formula, space group, case, functional, remark, result, experiment
L12 Pt3Ag, -, uniaxial [111] strain of +2.25%, M11-L, "doubtful: the k-mesh, or the interpolation on it, may be too coarse", mean density of states in a window of roughly ±0.2 eV centred on E_F 0.790 states/eV per atom, -
ZnSb2O6, P42/mnm, on the r2SCAN structure, r²SCAN0, -, calculated electronic band gap 3.95 eV, "optical gap = 3.38 eV (the weak onset of a forbidden direct transition, at an unstated temperature, from a Tauc plot, on a single crystal)"
Cd3 Fe9 O16, "Cc, monoclinic", -, r²SCAN+U, -, cell volume per atom 11.6 Å^3/atom, -
B2 Ca1 Hf1 O6(01-12) surface, "R-3, rhombohedral", -, r²SCAN, -, γ_surf 0.81 J/m2, -
Ge1 Mg2 N4 Si1, "Pmn2_1, orthorhombic", "Si vacancy, optimal growth conditions for forming the defect", r²SCAN with HSE06 band edges, further charges may be stable, formation energy at the VBM for charge state +4 3.71 eV; formation energy at the VBM for charge state +3 3.75 eV; formation energy at the VBM for charge state +2 4.08 eV; formation energy at the VBM for charge state +1 5.27 eV; formation energy at the VBM for charge state 0 7.11 eV; formation energy at the VBM for charge state -1 9.42 eV, -
double perovskite LiLa2ReO6, -, -, HSE06, -, calculated electronic band gap 1.56 eV, -
Mo1 O2 Sc1(11-20) surface, "R-3m, rhombohedral", 6.0 Å thick layer, r²SCAN, doubtful: the gap is so narrow that the bands may be crossed or inverted, calculated lowest direct band-gap energy E_dir 0.300 eV, -
NbRh3, Pm-3m, -3% biaxial strain in the (110) plane, HSE12, -, calculated electronic band gap 0.00 eV, -
Cs4 Ge1 Te6, "P2_1/c, monoclinic", -, r²SCAN+rVV10, -, "calculated direct gap E_g,dir with spin-orbit coupling included 1.20 eV", -
C5H3ClCuN2O2, "Pc, monoclinic", -, r²SCAN+rVV10, -, convex hull distance ΔE_hull 222 meV atom⁻¹; cohesive energy of the solid 5.06 eV per atom; mass density 2.25 g cm⁻³, -
CsRuBr6, F-43m, -, r²SCAN+rVV10, -, average Bader charge of Cs 0.85 e; average Bader charge of Ru 1.22 e; average Bader charge of Br -0.35 e, -
Cu3 P1 S1 Se3(110) surface, "Cm, monoclinic", "terminated by a half layer of Cu, with Se beneath, from the bulk band edges", HSE06, -, surface EA 3.95 eV, -
Cr3Si-type Nb3Rh, -, -, r²SCAN+rVV10, -, mean density of states in a window of roughly ±0.4 eV centred on E_F 0.817 states/eV per atom, -
Ga2 Sr1 Te4, "Cccm, orthorhombic", -, HSE06, -, calculated lowest direct band-gap energy E_dir 1.306 eV, "Ga2 Sr1 Te4 (I4/mcm): band gap = 0.93 eV (powder, 295 K, diffuse reflectance)"
Hf1 N2 O7, "Immm, orthorhombic", -, r²SCAN+rVV10, -, mass density 3.95 g cm⁻³; signed distance to the hull of all other phases (positive above) 143 meV atom⁻¹; cohesive energy of the solid 4.81 eV per atom, -
Au1 Ca1 Pt1 Y1, "Amm2, orthorhombic", -, r²SCAN, -, principal EFG component V_zz at the Ca site 0.70 ×10²¹ V/m²; asymmetry parameter η of the Ca EFG tensor 0.17; unsigned quadrupole coupling constant (QCC) of Ca 0.691 MHz; highest pure quadrupole resonance frequency of calcium 0.148 MHz; principal EFG component V_zz at the Y site -3.43 ×10²¹ V/m²; asymmetry parameter η of the Y EFG tensor 0.91, -
Cr1 O6 Sc1 Sr3, "R-3c, rhombohedral", -, r²SCAN+U, -, principal EFG component V_zz at the Sr site 5.28 ×10²¹ V/m²; asymmetry parameter η of the Sr EFG tensor 0.20; unsigned quadrupole coupling constant (QCC) of Sr 38.9 MHz; highest pure quadrupole resonance frequency of strontium 6.47 MHz; principal EFG component V_zz at the Sc site -6.16 ×10²¹ V/m²; asymmetry parameter η of the Sc EFG tensor 0.00, -
In2 S4 Sc1, "Imma, orthorhombic", -, r²SCAN, -, √⟨u²⟩ per Cartesian component for Sc at 298 K 0.110 angstrom; √⟨u²⟩ per Cartesian component for In at 298 K 0.117 angstrom; √⟨u²⟩ per Cartesian component for S at 298 K 0.114 angstrom, -
Cr1 Fe4 Rh5, "P4/mmm, tetragonal", -, r²SCAN, -, imaginary part of the interband dielectric function at 0.5 eV 47; imaginary part of the interband dielectric function at 0.75 eV 45; imaginary part of the interband dielectric function at 1 eV 39; imaginary part of the interband dielectric function at 1.25 eV 28; imaginary part of the interband dielectric function at 1.5 eV 30; imaginary part of the interband dielectric function at 2 eV 33, -
Al5 Cu1 Ni1 Sr1, "Imm2, orthorhombic", -, r²SCAN, -, C11 170 GPa; C12 54.0 GPa; C13 30.8 GPa; C22 173 GPa; C23 47.2 GPa; C33 150 GPa, -
Cu1 Ga4 Pd3 Sr2, "P-4m2, tetragonal", -, r²SCAN, -, reflectance (λ = 450 nm) 63 %; reflectance (λ = 550 nm) 70 %; reflectance (λ = 633 nm) 74 %; reflectance (λ = 650 nm) 74 %, -
Ce1 Mg1 Sn1, "I4/mmm, tetragonal", "biaxial ε_∥ = +3%, (100) plane", LDA, -, calculated electronic band gap 0.00 eV, -
Pa1 Se6 Tl2 U2, "C2/m, monoclinic", -, r²SCAN+rVV10, -, average Bader charge of Tl 0.58 e; average Bader charge of Pa 2.03 e; average Bader charge of U 1.84 e; average Bader charge of Se -1.14 e, -
87R-SiC, "R3m, rhombohedral", uniaxial [1-100] strain of -0.75%, GFN1-xTB (tight binding), -, calculated lowest direct band-gap energy E_dir 2.992 eV, "unstrained SiC (3C, F-43m): smallest direct gap = 6.0 eV (298 K)"